compound & space group & system & functional & remark & result & experiment \\
\hline
Cs$_{2}$NiAs$_{2}$ & Cmcm & - & r²SCAN+rVV10 & - & ρ$_{calc}$ 5.05 g/cc; E$_{coh}$ per atom 3.08 eV atom⁻¹ & - \\
MgOs$_{2}$Si & Fm$\bar{3}$m & - & DFT (PBEsol) & - & ρ$_{calc}$ 13.52 g/cc; density of states at the Fermi level 0.64 per eV per atom & - \\
Ba$_{2}$MnTaO$_{6}$ & I4/mmm & - & DFT (PBE) & - & ρ$_{calc}$ 7.31 g/cc; energy above the convex hull of competing phases 7 meV/atom; E$_{coh}$ per atom 6.14 eV atom⁻¹ & - \\
vulcanite copper(II) telluride & Pmmn & - & DFT (r2SCAN) & - & E$_{f}$ -0.08 eV atom⁻¹ & formation enthalpy -23.5 kJ/mol (at 298 K, from the electromotive force of cells) \\
CsMnFeF$_{6}$ & P4$_{1}$ & - & DFT (r2SCAN) & - & total magnetic moment per atom 0.00 μB per atom & - \\
InB$_{2}$N$_{3}$ & Cmc2$_{1}$ & - & SevenNet-l3i5 (machine-learned potential) & - & G$_{Hill}$ 77.95 GPa; polycrystalline Young's modulus (Hill) 210.5 GPa; Voigt-Reuss-Hill Poisson ratio ν$_{VRH}$ 0.350; polycrystalline longitudinal sound velocity 7.597 km s⁻¹; polycrystalline transverse sound velocity 3.647 km s⁻¹; θ$_{D}$ from elastic constants 599.9 K & - \\
Nb$_{2}$FeB$_{2}$ & P4/mbm & - & DFT (PBE) & - & maximum local magnetic moment 1.85 Bohr magnetons; μ_0M_s 0.00 T; unsigned degree of spin polarisation at E$_{F}$ 0.0 %; energy by which FM order is favored over the best competing order -32 meV per magnetic atom & - \\
CaCoB$_{4}$ & Cmmm & - & DFT (PBEsol) & - & ρ$_{calc}$ 4.31 g/cc; density of states at the Fermi level 0.21 per eV per atom & - \\
TlZrTe$_{2}$ & P3m1 & - & DFT (r2SCAN) & - & average volume per atom 33.4 A^3/atom & - \\
CdZn2Se3 & I-4m2 & - & DFT (PBE) & - & computed electronic band gap 0.81 eV & - \\
Zn4Al4Mo3O16 & P63mc & - & r²SCAN with independent particles and HSE06's gap, at 589 nm & - & birefringence Δn at 589 nm for a photon energy below the direct gap 0.274; sub-direct-gap refractive index n(589 nm) 2.34 & - \\
Nb$_{3}$Co & Pm$\bar{3}$n & - & DFT (r2SCAN) & - & bulk modulus K 189 GPa & - \\
lithium peroxide (Li$_{2}$O$_{2}$) & Pnnm & - & DFT (r2SCAN) & without LO-TO splitting & highest Γ-point phonon frequency 881 cm^-1 & Li2O2 (P63/mmc): highest zone-centre phonon 790 cm⁻¹ (powder, Raman) \\
cubic Laves phase HfNi$_{2}$ & - & - & DFT (PBEsol) & - & DOS within ~0.2 eV of E$_{F}$ 0.651 states/eV per atom; G$_{Hill}$ 90.46 GPa; polycrystalline Young's modulus (Hill) 235.4 GPa; elastic stiffness coefficient c$_{11}$ 303.8 GPa; elastic stiffness coefficient c$_{12}$ 143.8 GPa; elastic stiffness coefficient c$_{44}$ 98.21 GPa & - \\
Ti$_{2}$Cd & I4/mmm & - & DFT (PBE) & - & total magnetic moment per atom 0.00 μB per atom & - \\
Be3BC & Cmcm & no spin & DFT (r2SCAN) & - & ρ$_{calc}$ 2.31 g/cc; E$_{coh}$ per atom 5.14 eV atom⁻¹; density of states at the Fermi level 0.10 per eV per atom & - \\
RbGe$_{3}$NbO$_{9}$ & P$\bar{6}$c2 & - & r²SCAN+rVV10 & - & total magnetic moment per atom 0.00 μB per atom & - \\
alpha-Cs2MoO4 & Pnma & - & DFT (r2SCAN) & - & ρ$_{calc}$ 4.35 g/cc; energy above the convex hull of competing phases -165 meV/atom; E$_{coh}$ per atom 4.91 eV atom⁻¹ & density 4.36 g/cm³ (orthorhombic, ceramic, 298 K, theoretical density from X-ray lattice parameters, powder XRD) \\
RhOF & P2$_{1}$/c & - & DFT (r2SCAN) & - & E$_{f}$ -1.28 eV atom⁻¹ & - \\
ZnAl2 & Pnma & compare: mixture & DFT-LDA & - & volume in the local-density approximation 15.17 A^3/atom; LDA formation energy 0.028 eV atom⁻¹ & - \\
MgF$_{2}$·5H$_{2}$O & P$\bar{1}$ & - & r²SCAN+D3 & - & ρ$_{calc}$ 1.80 g/cc; energy above the convex hull of competing phases 34 meV/atom & - \\
AlSCl & Pnma & - & r²SCAN+rVV10 & - & highest Γ-point phonon frequency without LO–TO splitting 593 cm^-1; position of the strongest Raman peak 349 cm^-1; differential Raman cross-section per unit volume of the most intense peak above 50 cm⁻¹ 234.1 10⁻⁹ per cm and steradian; combined scattering efficiency of all Raman peaks above 50 cm⁻¹ (longitudinal optical phonons omitted) 602.5 10⁻⁹ per cm and steradian; integrated intensity of the strongest Raman peak relative to the total above 50 cm⁻¹ (LO modes excluded) 39 % & - \\
Ni4FeO5 & C2/m & - & r²SCAN+U & - & computed minimum direct band gap 2.42 eV & - \\
V$_{2}$Mn$_{4}$AlAs & P4/mmm & double counting: fixed, kelvin: 600 & PBEsol+DMFT at 600 K with a fixed double counting & - & magnetic-ion contribution to the states at the poorer edge of the DMFT gap (0 if there is no gap or a wide band sets it) 0.0 % & - \\
ferrous fluoride (FeF$_{2}$) & P2/m & - & r²SCAN+U+rVV10 & - & average volume per atom 12.1 A^3/atom & FeF2 (P42/mnm): volume 12.16 Å³/atom (diffraction) \\
NaLi2Rh3O6 & C2/m & - & DFT (PBEsol) & doubtful & directional harmonic mean hole mass ⟨1/m$_{h}$*⟩⁻¹ 3.956 m0 & - \\
NiGaVO5 & C2/c & - & r²SCAN+U & - & computed minimum direct band gap 2.69 eV & - \\
lithium yttrium fluoride (LiYF$_{4}$) & P4/nbm & - & r²SCAN, an upper bound & - & ferroelectric double-well depth 0.0 meV/atom; polarization switching barrier 0.0 meV/atom & - \\
NiCuSn$_{2}$ & P6$_{3}$/mmc & - & DFT (r2SCAN) & - & average volume per atom 18.4 A^3/atom & - \\
ordered Ta$_{0.5}$Nb$_{0.5}$O$_{2}$Cl & P2$_{1}$/m & - & r²SCAN+rVV10 & or more & effective electron mass m$_{n}$* in the direction of largest mass 50 m0 & - \\
V6Cr3B2C7 & Amm2 & - & DFT (PBE) & - & rigidity modulus 204 GPa; Young's modulus 497 GPa & - \\
rock salt NaCl & Fm$\bar{3}$m & under an applied pressure of 4 GPa & DFT (PBEsol) & doubtful & lattice thermal conductivity at room temperature, averaged over x, y and z 11.33 W/(m·K); average lattice thermal conductivity of the isotopically pure crystal at room temperature 11.60 W/(m·K) & NaCl (Fm-3m) at ambient pressure: thermal conductivity 0.064 W/(cm K) (273 K, lattice part) \\